r2SCAN meta-GGA predicts that PrCuGa3 in I4mm has an elastic stiffness C11 of 149 GPa, an elastic stiffness C12 of 43.9 GPa, an elastic stiffness C13 of 71.4 GPa, an elastic stiffness C33 of 140 GPa, an elastic stiffness C44 of 60.6 GPa and an elastic stiffness C66 of 55.7 GPa. r²SCAN+rVV10 gives the HoTe(100) [Fm-3m]/V2O5(001) [P2_1/m] interface a shortest interatomic distance across the interface of 2.10 Å and an interface dipole of -3.89 eV. r2SCAN meta-GGA predicts that BaGaSnH in P3m1 has an isotropic average of the electronic dielectric tensor of 15.62. r²SCAN+U predicts that YCrF5 in P2_1/c has a Curie point of 0.64 K, a magnetic transition temperature from mean-field theory (MFT) of 9.6 K, a Curie–Weiss temperature of 9.6 K and a magnon bandwidth of 2.5 meV. HSE06 hybrid DFT gives Na2IrSiO6 in P2_1/c a cell volume per atom of 9.6 Å³ per atom. HSE06 hybrid DFT predicts that Tl5Ag3(P2S6)2 in C2/c has a calculated band gap Eg of 2.56 eV. r²SCAN+rVV10 predicts that the ZnF2(110) [P4_2/mnm]/MgCN2(01-12) [R-3m] interface has an ideal work of separation of 0.92 J m-2, a shortest interatomic distance across the interface of 1.90 Å and an interface dipole of 1.30 eV. r2SCAN meta-GGA gives Cr2GeC in R-3m a Cr 3d electron count per atom (filled states) of 5.0, a Cr 3d-band center vs. EF (occupied states) of -2.82 eV, a Ge 4s electron count per atom (filled states) of 1.5, a Ge 4s-band center vs. EF (occupied states) of -8.90 eV, a Ge 4p electron count per atom (filled states) of 2.8 and a Ge 4p-band center vs. EF (occupied states) of -3.64 eV. r²SCAN+rVV10 gives Ba2CeGaS5 in Cmc2_1 a cell volume per atom of 26.9 Å³ per atom. HSE06 hybrid DFT predicts that Mg3CoBr8 in R-3m has a largest sphere-integrated Co moment magnitude of 2.69 μ_B. r2SCAN meta-GGA predicts that SrLa5Zn6 in Cmmm has a Vzz(Sr) of -0.55 ×10²¹ V/m², a Sr quadrupolar asymmetry parameter ηQ of 0.76, a magnitude of CQ(Sr) of 4.09 MHz and a highest Sr NQR frequency of 0.648 MHz. r²SCAN+rVV10 predicts that Rb2Na3CuAs2 in P6_3/mmc has an average electron effective mass of 0.25 mₑ. r2SCAN meta-GGA predicts that RuIrGa2 in Fm-3m has a cell volume per atom of 13.6 Å³ per atom. r2SCAN meta-GGA predicts that Rb3Pd2F7 in I4/mmm has a basal-plane hole effective mass of 1.9 mₑ. r2SCAN meta-GGA predicts that CaPd3Sb in Imma has a spectral extent of optical hyperbolicity of 0.00 eV and a mean imaginary dielectric constant ε₂ due to interband transitions at wavelengths of 800 to 2500 nm of 29. r²SCAN+rVV10 predicts that P-4m2 HgCdTe2(001) [zincblende (100)] on C2/c Y2GeO5(10-1) has an ideal work of separation of 0.423 J m-2, a shortest interatomic distance across the interface of 2.50 Å and an interface dipole of -0.602 eV. r2SCAN meta-GGA predicts that Zr4Pt2O in I4/mmm has a DOS at the Fermi level of 0.37 per eV per atom. r²SCAN+rVV10 gives GdPSe3S in P-1 a cell volume per atom of 26.1 Å³ per atom. r²SCAN+rVV10 gives amorphous Al13.3Mg12.4Si12Zr6.6O27.8N27.8 (remark: a learned potential made the glass) a vibrational specific heat (harmonic, T = 500 K) of 0.854 J/g·K and a vibrational specific heat (harmonic, T = 600 K) of 0.899 J/g·K. r2SCAN meta-GGA gives Ba2BiO4 in I4/mmm an O 2p electron count per atom (filled states) of 5.1 and an O 2p-band center vs. EF (occupied states) of -3.25 eV. HSE06+D3 gives Th2S3 in Pnma a cell length a of 10.719 Å, a b-axis lattice constant of 3.877 Å and a c of 10.670 Å. As measured, it has a = 10.99, b = 3.96, c = 10.85 Å (diffraction, on the paper's own axes). r2SCAN meta-GGA gives Sc4BBi2 in I4/mmm (remark: metallic, and in good metals electrons carry most of the heat) a Pugh's ratio B/G of 1.70, a compressional wave velocity of 4.42 km/s, a transverse acoustic velocity of 2.54 km/s, a Debye-averaged speed of sound of 2.82 km/s, a Debye temperature of 296 K and a minimum lattice contribution to the thermal conductivity of 0.66 W/mK. M06-SX gives RbK3Zn2As2H2 in Pm (uniaxially strained by -2.4% along [001]) a calculated band gap Eg of 2.35 eV. PET-MAD-S 1.6 (machine-learned potential) gives ScAgCuSi in F-43m a lowest ω_opt(Γ) (< 0 if imaginary) of 121.1 cm⁻¹. r2SCAN meta-GGA predicts that Cs2Rb3F6 in C2/m has a cell volume per atom of 26.4 Å³ per atom. r²SCAN+rVV10 predicts that Tl2NbSCl5 in I4mm has an energy above the convex hull of 0.0 meV atom⁻¹, a cohesive energy per atom of 3.73 eV atom⁻¹, a density ρ of 5.02 g/cc and an energy of formation including the spin-orbit interaction of -1.338 eV atom⁻¹. r2SCAN meta-GGA predicts that Sc6InAs2Se3 in C2/m has a Sc-3d N(EF) per eV per Sc atom of 0.52, an In-5s N(EF) per eV per In atom of 0.004, an In-5p N(EF) per eV per In atom of 0.37, an As-4s N(EF) per eV per As atom of 0.003, an As-4p N(EF) per eV per As atom of 0.056 and a Se-4p N(EF) per eV per Se atom of 0.060. r2SCAN meta-GGA predicts that RuAsP in Pmn2_1 (at 600 kelvin) has an ω at 50% κph accumulation of 108 cm⁻¹ and an ω at 90% κph accumulation of 207 cm⁻¹. r²SCAN+rVV10 predicts that La5BiSb4 in R-3m has a DOS at the Fermi level (SOC included) of 0.13 per eV per atom. r²SCAN+rVV10 with HSE06 band edges predicts that a film of TiO2(112) [I4_1/amd] on TiP2S6(100) [Fdd2] has a valence band offset (film relative to the substrate) of -2.20 eV and a conduction band offset (film relative to the substrate) of -0.94 eV. r2SCAN meta-GGA gives BaNi4Sb2 in R-3m an unscreened Drude plasma frequency ħω_p of 3.51 eV, a minimum Drude plasma frequency over polarization directions of 1.35 eV, a lowest plasmon energy of 12.60 eV, a plasmonic figure of merit −ε′/ε″ at 633 nm of 0.34, a solar absorptance at zero transmittance of 46 % and a VLT (10 nm film) of 44 %. r²SCAN with the gap of HSE06, with independent particles gives Ba4ZrTi3O12 in I4mm a largest principal refractive index in the long-wavelength limit of 2.19 and an effective single-oscillator energy of 7.7 eV.